We ran r2SCAN on ZrCuSn [P63/mmc] and found that its Zr 4d PDOS at E$_F$ (states/eV/Zr atom) is 0.71, its Cu 3d PDOS at E$_F$ (states/eV/Cu atom) is 0.071, its Sn 5s PDOS at E$_F$ (states/eV/Sn atom) is 0.008 and its Sn 5p PDOS at E$_F$ (states/eV/Sn atom) is 0.088.
We ran LDA (VWN) on CoNi intermetallic [P4/nmm, #129] (m/n superlattice, m = 2, n = 2) and found that its electronic density of states near the Fermi level (within about 0.4 eV) is 1.255 states/eV per atom, its spin polarisation near the Fermi level is -52.35 % and its maximum atom-resolved spin moment is 1.604 μ_B. Experimentally, CoNi (alloy, Fm-3m) has an ordered moment of 1.8 μB (for Co, neutron diffuse scattering).
When ZnTaNbO6 [P-31c] is calculated with r2SCAN + spin-orbit coupling, the SOC-induced valence-band spin splitting is 0.00 meV, the linear-in-k valence-band spin-splitting parameter is 0.00 eV Å, the energy separation of the spin-split conduction bands is 0.00 meV and the conduction-band spin-splitting coefficient α is 0.00 eV Å.
We ran r2SCAN on GaRuO4 [P21/c] (at 300 K) and found that its size of cubic forces relative to harmonic forces in per cent for classical thermal motion is 14, its percentage contribution of four-phonon processes to the scattering of heat-carrying phonons is 4 and its coherences' conductivity κ$_C$ as a percentage of total lattice thermal conductivity is 3.
We ran r2SCAN on Ag6RuF12 [R-3, rhombohedral] and found that its main component V$_{zz}$ of the EFG tensor at Ag is 3.38 ×10²¹ V/m², its EFG asymmetry (Ag) is 0.67, its main component V$_{zz}$ of the EFG tensor at Ru is 5.83 ×10²¹ V/m², its EFG asymmetry (Ru) is 0.00, its Ru quadrupolar coupling constant C$_Q$ (absolute value) is 64.8 MHz and its highest Ru NQR frequency is 19.4 MHz.
When SrHg$_5$ intermetallic [C2/m, #12] is calculated with the RPA on formation and cohesion (on r2SCAN's orbitals), the RPA atomization energy per atom is 0.94 eV/atom and the ΔE$_f$^RPA is -0.357 eV/atom.
When electrons in Li$_8$N$_2$Se [I4$_1$md, #109] is calculated with r2SCAN + spin-orbit coupling, the maximum power factor divided by relaxation time at room temperature with a Seebeck coefficient magnitude of at least 100 μV/K is 2.4 ×10¹⁰ W/(m K² s) and the maximum power factor divided by relaxation time at 600 K with a Seebeck coefficient magnitude of at least 100 μV/K is 6.7 ×10¹⁰ W/(m K² s).
We ran r2SCAN+rVV10 with HSE06 band edges on N$_{Se}$ in SSeSi [P2$_1$/c, #14] (remark: further charges may be stable) and found that its emission linewidth at room temperature for electron capture by the 0 charge state is 0.46 eV.